Computed values

Formula	Space group	System	measured	Theory	Remark	Bulk elastic modulus [GPa]
AlTi4Ge7	No. 119	-	-	r2SCAN+rVV10	-	123
VTiGe	No. 139	-	-	DFT-PBEsol	-	163
ScY3O6	No. 206	-	-	DFT-r2SCAN	-	153
PbAg3Se4	No. 121	-	-	r2SCAN+rVV10	-	54
zircon-type calcium chromate(VI)	-	at 5 GPa	CaCrO4 (I41/amd) at ambient pressure: bulk modulus 103.7 GPa (powder, energy-dispersive X-ray diffraction in a diamond anvil cell)	DFT-PBEsol	-	106
Pt2CaO4	No. 131	-	-	DFT-r2SCAN	-	93
PdSrLi3	No. 107	-	-	DFT-r2SCAN	-	21
Mn2FeAl	Fm-3m	-	-	PET-OMat-S (machine-learned potential)	not the ground state	98
NaAgMoO4	Pnma	-	-	DFT-r2SCAN	-	50
Y3TaO7	C2221	-	-	DFT-r2SCAN	-	148
Fe2CoPdNi4	P4/mmm	1 + 1 superlattice	-	EAM (force field)	-	152
CaB2S4	P21/c	-	-	DFT-r2SCAN	-	51
Pb3Hg3Ho2	No. 47	-	-	DFT-r2SCAN	-	61
InNi2Zr2Sb	No. 122	-	-	DFT-r2SCAN	-	129
ScTi3	Cmcm	-	-	DFT-r2SCAN	-	97
BiBa3As	No. 14	-	-	r2SCAN+rVV10	-	25
GaScY2N4	No. 65	-	-	DFT-r2SCAN	-	173
CrAlSc2S6	No. 146	-	-	DFT-r2SCAN	-	92
Ca4InSnN2	Amm2	-	-	DFT-r2SCAN	-	53
SnZnSbAs	No. 9	-	-	r2SCAN+rVV10	-	57
GaAlFe4Ti2	No. 123	1 + 1 superlattice	-	PET-OMat-S (machine-learned potential)	-	149
Nb3Sr2Li2O10	No. 139	-	-	DFT-r2SCAN	-	126
Zn6Au5La3	No. 71	-	-	DFT-r2SCAN	-	93
NbInGa6Sb8	F-43m	-	-	r2SCAN+rVV10	-	54